First-principles data

At the r²SCAN+SOC level, Cd5 S2 Te4 Zn1 (P3m1) shows a volume of 30.6 Å³ per atom.
At the HSE06 level, WRh2Al (P4/mmm) (+1% biaxial strain in the (100) plane) shows a volume of 13.9 Å³ per atom.
According to SevenNet-l3i5 (machine-learned potential), La1 N2 O1 Ta1 (Fmmm) (-3% uniaxial strain along [100]) has a volume of 13.1 Å³ per atom.
According to r2SCAN, Sc3NiCu2 (Cmmm) (-3% biaxial strain in the (001) plane) has a volume of 16.0 Å³ per atom.
According to MS2, CsCl-type TiOs has a volume of 14.4 Å³ per atom. As measured, TiOs (Pm-3m) has a volume of 14.61 Å³/atom (diffraction).
According to r²SCAN+rVV10, ordered ZnSe0.875S0.125 (F-43m) has a volume of 22.0 Å³ per atom.
At the r2SCAN level, a random solid solution of Au0.125Cu1.875O (Pn-3m) shows a volume of 13.0 Å³ per atom.
At the r2SCAN level, Ac2Al2Ge (Cmcm) shows a volume of 28.4 Å³ per atom.
At the r2SCAN level, YbFeRhGe2 (I-4m2) shows a volume of 17.1 Å³ per atom.
According to r²SCAN+rVV10, C3 Sc3 Y1 (P2221) has a volume of 14.5 Å³ per atom.
According to r2SCAN, Li2 O7 Pb1 Ta2 (I4/mmm) has a volume of 11.9 Å³ per atom.
At the r²SCAN+U level, Mg2 Mn3 O8 (C2/m) shows a volume of 10.1 Å³ per atom.